DFT results

TlIn3S5 [C2/m]; HSE06 hybrid DFT; net spin moment 0.00 μB per atom
rhombohedral Y2LuB6 [R-3m, no. 166]; MS2 (remark: doubtful: it includes the strain energy of another functional's geometry); YB2–LuB2 mixing energy (P6/mmm endmembers as reference) 7.607 meV atom⁻¹
BaCrMnAs2 [Cccm]; r2SCAN meta-GGA; D_calc 5.73 g cm⁻³; formation energy with respect to competing phases 7 meV atom⁻¹; E_coh 3.75 eV/atom; density of states at the Fermi energy 0.41 per eV per atom
triclinic As4S7 [P1, no. 1]; r²SCAN+D4; formation enthalpy 0.01 eV/atom
hafnon (HfSiO4), Si_Hf^0 defect, pure-element reservoirs, 36-atom supercell; PET-OMat-S (machine-learned potential); E_f 6.97 eV
rhombohedral TaTiC2 [R-3m, no. 166]; LAK; calculated Eg 0.00 eV
cubic CoRh2Se4 [Fd-3m, no. 227]; r²SCAN+rVV10; D_calc 7.11 g cm⁻³; formation energy with respect to competing phases -5 meV atom⁻¹; E_coh 4.39 eV/atom
orthorhombic ZnGa2SiN4 [Pmn2_1, no. 31]; HSE06 hybrid DFT; calculated Eg 4.14 eV
rock-salt ZrC [Fm-3m], at 6 GPa; DFT (PBEsol); λ 0.163; electron mean free path λ (300 K) 24.83 nm
orthorhombic TlMnPO4 [Pna2_1, no. 33]; r²SCAN+U; D_calc 5.41 g cm⁻³; formation energy with respect to competing phases -5 meV atom⁻¹
LiDy2Rh2Bi2 [P-4m2]; a learned potential, quasi-harmonic to first order, on a structure that the potential relaxed and DFT didn't; average linear thermal expansion coefficient at 300 K (machine-learning potential) 13.2 10⁻⁶/K; average coefficient of linear thermal expansion between 300 and 1000 K from a machine-learned interatomic potential 13.5 10⁻⁶/K; MLIP-predicted mode-averaged Gruneisen parameter at T = 300 K 1.99; αV KT (300 K, ML potential) 3.76 MPa/K; linear thermal expansion coefficient along the a axis at 300 K from a machine-learning potential 12.8 10⁻⁶/K; b-axis CTE at 300 K (ML potential) 12.8 10⁻⁶/K
monoclinic NaCaTiOsO6 [P2_1, no. 4]; r²SCAN+U; mean atomic volume 11.1 Å3/atom
LiCdSb [F-43m]; r2SCAN meta-GGA; mean atomic volume 24.9 Å3/atom
hexagonal Nb2CO [P-62m, no. 189]; DFT-LDA; density of states within about 0.4 eV of the Fermi energy 0.222 states/eV per atom
orthorhombic TaNiTe2 [Pmna, no. 53]; r²SCAN+rVV10; mean atomic volume 22.6 Å3/atom
tr3-CaSi2, -2.4% axial strain in the [11-20] direction; DFT (PBEsol); resistivity ρ at 300 K 32.9 μΩ cm [experimental value: unstrained CaSi2 (3-layer polytype, R-3m): resistivity = 33.2 μΩ cm (polycrystal, 273 K)]